BaTeS3 [Pnma] | derived from AMSET without the carriers' screening of phonons (r²SCAN's bands fitted to HSE06's, with spin-orbit coupling), and from the phonons' Boltzmann equation (r²SCAN) | maximum n-type thermoelectric figure of merit at 600 K (κ_L scaled from 300 K): 0.365
Cu2HgGeS2Te2 [Fmm2], on the lattice of Cu2HgSnS2Te2 | HSE06 hybrid DFT (remark: doubtful) | calculated band gap: 0.59 eV
Au14InAl [Amm2] | r2SCAN meta-GGA | shortest Au–Al bond length: 2.68 Å | distance between nearest gold atoms: 2.82 Å | shortest Au–In bond length: 2.86 Å
MoFeRh2 [I4/mmm] | r2SCAN meta-GGA | ε_2^inter(3 eV): 34 | ε_2^inter(5 eV): 9.0
La4IrGa3 [Pmm2] | r2SCAN meta-GGA | mean Bader basin volume V_Bader of La: 25.5 Å3 | mean Bader basin volume V_Bader of Ir: 30.5 Å3 | mean Bader basin volume V_Bader of Ga: 27.3 Å3
C6H2B2Cl2O4 [P-1], P = 4 GPa | r²SCAN+D3(BJ) | average volume per atom: 10.6 Å³ per atom [experiment: C6H2B2Cl2O4 (P-1) at ambient pressure: volume 13.04 Å³/atom (100 K, diffraction)]
C3H6Br2Cu2N6 [P21/m] | r²SCAN+rVV10 | mean Bader basin volume V_Bader of Cu: 13.6 Å3 | mean Bader basin volume V_Bader of C: 4.7 Å3 | mean Bader basin volume V_Bader of N: 15.6 Å3 | mean Bader basin volume V_Bader of H: 3.3 Å3 | mean Bader basin volume V_Bader of Br: 31.9 Å3
Ge3SiO8 [P3_221] | r2SCAN meta-GGA | dimensionless Fröhlich coupling strength for electrons: 1.71 | electron polaron stabilization energy: 132 meV | effective mass of the electron polaron: 0.64 m_e | average LO phonon energy: 76 meV
LiTl2NbS4 [Fddd] | r²SCAN+rVV10 | mean atoms-in-molecules (AIM) charge on Li: 0.88 e | mean atoms-in-molecules (AIM) charge on Tl: 0.65 e | mean atoms-in-molecules (AIM) charge on Nb: 1.86 e | mean atoms-in-molecules (AIM) charge on S: -1.01 e
BaSrPH [P63mc] | PET-OMat-S+D3(BJ) (machine-learned potential) (remark: without LO-TO splitting) | highest phonon wavenumber at q = 0 (without LO–TO splitting): 901 cm^-1
YPt6In [P4/mmm] | r2SCAN meta-GGA | average volume per atom: 16.7 Å³ per atom
BaAgScS3 [Pnma], Zr replacing Sc | r²SCAN with HSE06 band edges (remark: further charges may be stable) | emission bandwidth at 300 K for hole capture by a center of charge 0: 0.30 eV
CsZnNpSe3 [Cmcm] | r²SCAN+rVV10 | magnetic moment on the neptunium atom: 3.73 Bohr magnetons
NiCrO4 [Cmcm] | r2SCAN meta-GGA | mass density: 4.27 g/cm^3 | signed distance to the hull of all other phases (positive above): -91 meV/atom | atomisation energy per atom: 4.90 eV atom⁻¹
YScO2(O2) [Cm], F replacing O, on the 2a site, fractional coordinates 0.59, 0, 0.76 | r²SCAN with HSE06 band edges | E_ZPL (electron capture, initial charge 0): 3.47 eV | relaxation energy for electron capture in charge state 0: 1.42 eV | average vibrational quantum for electron capture by a centre of charge 0: 57 meV | lower bound to the Huang-Rhys S factor for electron capture at a centre in charge state 0: 24.8 | classical electron capture barrier ΔE_b (initial charge 0): 0.74 eV | E_em (radiative e⁻ capture, initial charge 0): 2.05 eV
Mg2HfZr3N6 [P3m1] | r²SCAN, for the best-conducting or the mean polarisation (remark: above a zero of ε1 at 1.29 eV that is too damped to count) | lowest plasmon energy (best-conducting or mean polarization): 15.05 eV